{"formula": "AgHg2InTe4", "sg": "I-42m", "case": "neutral V_Ag, Ag-rich", "xc": "r2SCAN+rVV10", "defect formation energy [eV]": 0.37}
{"formula": "Si-Zr-O-N glass (cation ratio Si:Zr = 93:7, N/(N+O) = 0.62)", "xc": "r2SCAN+rVV10", "remark": "a learned potential made the glass", "Cahill-Pohl minimum thermal conductivity at 300 K [W/(m K)]": 1.4, "Cahill-Pohl minimum thermal conductivity at high temperature [W/(m K)]": 2.0, "longitudinal speed of sound [km/s]": 8.56, "transverse speed of sound [km/s]": 4.90}
{"formula": "BaTaO3", "sg": "Pm-3m", "xc": "r2SCAN", "strongest Raman line efficiency [×10⁻⁹ per cm per sr]": 0, "total Raman efficiency [×10⁻⁹ per cm per sr]": 0}
{"formula": "GaAlPBi", "sg": "P3m1", "xc": "PET-OMat-S (machine-learned potential)", "bulk modulus [GPa]": 48}
{"formula": "Ca2CuF6", "sg": "Cmce", "xc": "r2SCAN", "energy of formation [eV/atom]": -3.45}
{"formula": "Ca4Bi2O(001) with a CdZnTe2(100) [zincblende (110)] overlayer", "xc": "r2SCAN+rVV10", "work of separation [J/m²]": 0.410, "shortest distance across [Å]": 3.00, "interface dipole [eV]": 0.761}
{"formula": "Ra2LaMoO6", "sg": "C2/m", "xc": "r2SCAN+U", "energy above hull [meV/atom]": 0.0, "density [g/cm³]": 7.86, "formation energy with spin-orbit coupling [eV/atom]": -2.935}
{"formula": "RbKAs3", "sg": "Fmmm", "xc": "r2SCAN+rVV10", "hole mass (along b) [m_e]": 0.39, "hole mass (along a) [m_e]": 0.45, "hole mass (along c) [m_e]": 1.4}
{"formula": "Ba3Rh4Ge4", "sg": "I-43m", "case": "neutral V_Rh, Rh-rich", "xc": "r2SCAN", "defect formation energy [eV]": 1.71}
{"formula": "W6Fe7 μ phase", "xc": "r2SCAN", "net moment [μB/atom]": 0.00}
{"formula": "GdMnB4", "sg": "Pbam", "xc": "r2SCAN", "unscreened plasma energy of free electrons [eV]": 2.24, "least unscreened plasma energy over polarisations [eV]": 1.95, "lowest plasmon [eV]": 19.15, "sunlight absorbed by an opaque piece [%]": 52, "daylight through a 10 nm film [%]": 29, "width of hyperbolic range [eV]": 0.00}
{"formula": "Pd4PtSb2", "sg": "P4/mmm", "xc": "r2SCAN", "unscreened plasma energy of free electrons [eV]": 4.97, "least unscreened plasma energy over polarisations [eV]": 4.92, "plasmonic quality −ε1/ε2 at 633 nm": 0.24, "sunlight absorbed by an opaque piece [%]": 39, "daylight through a 10 nm film [%]": 23, "width of hyperbolic range [eV]": 0.00}
{"formula": "Ra2ScReO6", "sg": "Fm-3m", "xc": "r2SCAN", "plasma frequency [eV]": 1.66, "rms Fermi velocity [×10⁵ m/s]": 1.92, "resistivity times mean free path [×10⁻¹⁶ Ω m²]": 35.1}
{"formula": "Na2BSO4F3", "sg": "P-1", "xc": "r2SCAN", "hole mass (at 9° from a) [m_e]": 32}
{"formula": "Na6ZnO4", "sg": "P63mc", "xc": "r2SCAN", "field gradient Vzz (Zn) [×10²¹ V/m²]": -0.78, "field gradient's asymmetry (Zn)": 0.00, "quadrupole coupling size (Zn) [MHz]": 2.29, "highest NQR line (Zn) [MHz]": 0.688}
{"formula": "Ca4SnP", "sg": "P4/mmm", "case": "(101) face, t_film = 12.3 Å", "xc": "r2SCAN", "surface energy [J/m2]": 0.54}
{"formula": "La3Au2As4", "sg": "C2/m", "xc": "r2SCAN+rVV10", "mean interband ε2 from 800 to 2500 nm": 13}
{"formula": "BaMnSi", "sg": "P4/nmm", "xc": "r2SCAN+rVV10", "quadrupole coupling size (Mn) [MHz]": 13.8, "highest NQR line (Mn) [MHz]": 4.13, "field gradient Vzz (Si) [×10²¹ V/m²]": 0.96, "field gradient's asymmetry (Si)": 0.00}
{"formula": "TiSSe", "sg": "P21/m", "xc": "PBEsol+DMFT", "largest lasting moment of a d shell in the paramagnet [μB]": 0.035, "largest instantaneous moment of a d shell [μB]": 1.456, "mass enhancement of the quasiparticles": 1.084}
{"formula": "RbInHfCl6", "sg": "P-31c", "xc": "r2SCAN+rVV10", "electrons per atom (filled shells, Rb 4p)": 6.0, "band centre from the valence band top (filled shells, Rb 4p) [eV]": -9.66, "electrons per atom (filled shells, In 5s)": 1.9, "band centre from the valence band top (filled shells, In 5s) [eV]": -1.86, "electrons per atom (filled shells, In 5p)": 0.7, "electrons per atom (filled shells, Hf 5d)": 2.4}
{"formula": "mercuric sulfate", "sg": "Pmn21", "xc": "revPBE", "remark": "it relaxed far from the starting structure", "calculated band gap [eV]": 1.99, "lab value": "band gap 4.13 eV (298 K, UV-Vis-NIR transmittance)"}
{"formula": "Ta3Ru5", "sg": "Pbam", "xc": "r2SCAN", "bulk modulus [GPa]": 276}
{"formula": "WMo2Te4Se2", "sg": "P3m1", "case": "holes", "xc": "r2SCAN + spin-orbit coupling", "remark": "The undoped crystal's own electrons and holes change the coefficient by 10 μV/K or more up to 10¹⁹ per cm³ at 600 K and up to 10²⁰ at 900 K, and the second set's often at heavier doping and lower temperature too. Those values, of which some even have their sign reversed, hang on the gap, and on giving electrons and holes the same relaxation time. r2SCAN usually makes a gap too narrow. HSE06 gives these bands a gap of 0.71 eV", "Seebeck coefficient at 600 K (doping 1e+19 per cm³) [μV/K]": 405, "Seebeck coefficient at 600 K (doping 1e+20 per cm³) [μV/K]": 238, "Seebeck coefficient at 600 K (doping 1e+21 per cm³) [μV/K]": 109}
{"formula": "bixbyite yttrium oxide", "case": "migration of the sulfur interstitial, 2- charge state", "xc": "RPA+ on r2SCAN's orbitals", "remark": "In r2SCAN a form with the displaced host atom further from the guest, or the host further rearranged, lies up to 1.1 eV below the lowest compact form; this method missed its lab check", "migration barrier (in all three dimensions) [eV]": 1.78}
{"formula": "NaBa2IrO6", "sg": "Fm-3m", "case": "(111) face", "xc": "r2SCAN", "surface energy [J/m2]": 0.75}
{"formula": "Y3Au4In2", "sg": "Amm2", "xc": "r2SCAN", "bulk modulus [GPa]": 95}
{"formula": "MgRh3In3", "sg": "R-3m", "xc": "r2SCAN", "shear modulus [GPa]": 56.4, "Young's modulus [GPa]": 148, "Poisson ratio": 0.31, "density [g/cm³]": 8.92, "hydrostatic bulk modulus [GPa]": 132, "universal anisotropy index": 0.67}
{"formula": "LiAlAs2O7", "sg": "C2", "xc": "r2SCAN+rVV10", "volume [Å³/atom]": 10.7}
{"formula": "Rb3CaV2F9", "sg": "P-3m1", "xc": "r2SCAN+U", "energy above hull [meV/atom]": 1, "density [g/cm³]": 4.05}
{"formula": "Y2ZnB2", "sg": "Cmmm", "xc": "r2SCAN", "interband ε2 (3 eV)": 12, "interband ε2 (5 eV)": 6.0}
{"formula": "Ta4NbRu", "sg": "Cmmm", "xc": "r2SCAN", "permittivity at 633 nm (ε1)": 2.1, "permittivity at 633 nm (ε2)": 32}
{"formula": "Sr2Ni4Ga3Sn", "sg": "P-4m2", "xc": "r2SCAN", "states at the Fermi level per eV per atom of its element (Sr 4d)": 0.37, "states at the Fermi level per eV per atom of its element (Ni 3d)": 0.62, "states at the Fermi level per eV per atom of its element (Ga 4s)": 0.063, "states at the Fermi level per eV per atom of its element (Ga 4p)": 0.41, "states at the Fermi level per eV per atom of its element (Sn 5s)": 0.032, "states at the Fermi level per eV per atom of its element (Sn 5p)": 0.50}